Calculated properties

| Compound | Symmetry | System | Functional | Remark | Result | experimental value |
|---|---|---|---|---|---|---|
| Cd5OS4 | No. 119 | (100) facet | DD-RSH-CAM, as a correction to r2SCAN+rVV10 | - | surface ionization energy (IE) calculated with the DD-RSH-CAM hybrid functional 6.96 eV; surface electron affinity (EA) from the DD-RSH-CAM hybrid functional 4.61 eV | - |
| PdPt2 | No. 139 | - | r2SCAN | - | mean local plus induced spin moment per Pd atom 0.39 μB | - |
| monoclinic HfO2 | P21/c | F on O's site next to a vacancy of O | HSE06 | - | (3+/2+) triple donor level above the valence band 3.49 eV; (3+/2+) triple donor level below the conduction band 2.20 eV; (2+/+) double donor level above the valence band 3.76 eV; (2+/+) double donor level below the conduction band 1.92 eV; (+/0) donor level above the valence band 5.00 eV; (+/0) donor level below the conduction band 0.68 eV | - |
| β-Ga2O3 | C2/m | - | r2SCAN, harmonic | - | upper limit of the r2SCAN phonon spectrum 803 cm⁻¹; r2SCAN frequency of the softest cell-doubling mode (imaginary shown as negative) 69 cm⁻¹; upper edge divided by lower edge of the lowest-frequency gap in the r2SCAN phonon spectrum (set to 1 without a gap) 1; volumetric heat capacity at 298 K in the harmonic approximation (r2SCAN) 2.882 MJ/(m³·K) | - |
| Mg4CuO5 | No. 71 | - | PBEsol | - | cell volume per atom 9.3 Å3/atom | - |
| YZr2N3 | No. 164 | - | r2SCAN | - | ρ 6.77 g cm⁻³; formation energy with respect to competing phases 39 meV per atom; cohesive energy per atom 6.91 eV atom⁻¹; total DOS at the Fermi energy 0.24 per eV per atom | - |
| kagome iron monogermanide | - | (10-11) facet, half a plane of Fe termination above Ge | r2SCAN | - | average surface stress (f_xx + f_yy)/2 (positive in tension) 1.2 N/m | - |
| luzonite-type In0.25Ga0.75N | - | Si substituting for Ga, chemical potential limit: equilibrium with host decomposition phases | r2SCAN with HSE06 band edges | further charges may be stable | E_form (E_F at midgap) -0.53 eV | - |
| Ba2WPN5 | P21 | - | r2SCAN | - | magnetization M 0.00 μB/atom | - |
| a-B0.932N0.068:H (27 at.% H, ρ = 1.881 g/cm³) | - | - | r2SCAN+rVV10 | a learned potential made the glass; the alloy has partly unmixed; this method failed its lab check; its conductivities tend to be low | Allen–Feldman thermal conductivity κ_AF at T = 100 K 0.329 W/m-K; Allen–Feldman thermal conductivity κ_AF at T = 150 K 0.522 W/m-K; Allen–Feldman thermal conductivity κ_AF at T = 200 K 0.688 W/m-K; Allen–Feldman thermal conductivity κ_AF at T = 250 K 0.824 W/m-K; Allen–Feldman thermal conductivity κ_AF at T = 400 K 1.08 W/m-K; Allen–Feldman thermal conductivity κ_AF at T = 500 K 1.18 W/m-K | - |
| Zr2(PO4)2(SeO4) | Cc | - | r2SCAN | - | occupation n_2p per O atom 4.9; centre of gravity of the occupied O 2p states with respect to the top of the valence band -2.77 eV | - |
| Ta2Be17 | R-3m | - | r2SCAN | - | main component V_zz of the EFG tensor at Ta 2.33 ×10²¹ V/m²; EFG asymmetry parameter η at the Ta site 0.00; absolute value of the nuclear quadrupole coupling constant of tantalum 178 MHz; highest-frequency Ta NQR line 38.2 MHz | - |
| Fe2ScO2(BO3) | No. 55 | - | r2SCAN+U | - | effective mass of electrons 2.70 m_e | - |
| La4Ag3O4S4 | No. 121 | - | r2SCAN | - | hyperbolic bandwidth 0.10 eV; interband ε_2 averaged over 800–2500 nm 2.1 | - |
| YPd4Au2 | I4/mmm | - | r2SCAN | - | real part of the dielectric function at 633 nm -3.8; imaginary part of the relative permittivity at 633 nm 19 | - |
| PbS2 (lead disulfide) | No. 140 | - | r2SCAN | - | cell volume per atom 23.8 Å3/atom | - |
| Cu2HgSnS3Te | No. 8 | +5.4% shear deformation between [001] and [010] | PBEsol | doubtful: the average over energy may be far from the value at the Fermi level itself, and can even change the other way | near-Fermi-level density of states (DOS, window half-width ≈ 0.2 eV) 0.067 states/eV per atom | - |
| BaCu3Pd4O12 | No. 204 | - | r2SCAN+U | - | EFG asymmetry parameter η at the O site 0.66; absolute value of the nuclear quadrupole coupling constant of oxygen 10.3 MHz; highest-frequency O NQR line 2.89 MHz | - |
| Bi3S3O2 | No. 139 | -1.5% uniaxial deformation along [100] | r2SCAN+D3(BJ) | - | cell volume per atom 20.4 Å3/atom | unstrained Bi3S3O2 (I4/mmm): volume 20.31 Å³/atom (diffraction) |
| C14H15NO5S | Cc | - | r2SCAN+rVV10 | - | effective mass of electrons at an angle of 2° to the normal of the (100) plane 9.0 m_e; electron effective mass at 2° from the c axis 33 m_e | - |
| SrCa2O3 | No. 164 | interstitial Cu atom | r2SCAN, against HSE06's band edges | - | depth of the defect's deepest level from the nearer band edge 1.17 eV | - |
| Ba3SiO5 | I4/mcm | holes | r2SCAN+SOC | - | Seebeck coefficient α for a doping density of 1e+18/cm³ at 600 K 798 μV/K; Seebeck coefficient α for a doping density of 1e+19/cm³ at 600 K 600 μV/K; Seebeck coefficient α for a doping density of 1e+20/cm³ at 600 K 402 μV/K; Seebeck coefficient α for a doping density of 1e+21/cm³ at 600 K 205 μV/K | - |
| SrIn2Sn | No. 11 | - | r2SCAN | - | interband ε_2 averaged over 800–2500 nm 31 | - |
| amorphous Ta0.7Ca0.3O2.05 on 4H-SiC | - | - | r2SCAN with hybrid band edges | a learned potential made the glass; this method failed a lab check: barrier for electrons | conduction band step from the semiconductor to the insulator 0.389 eV | - |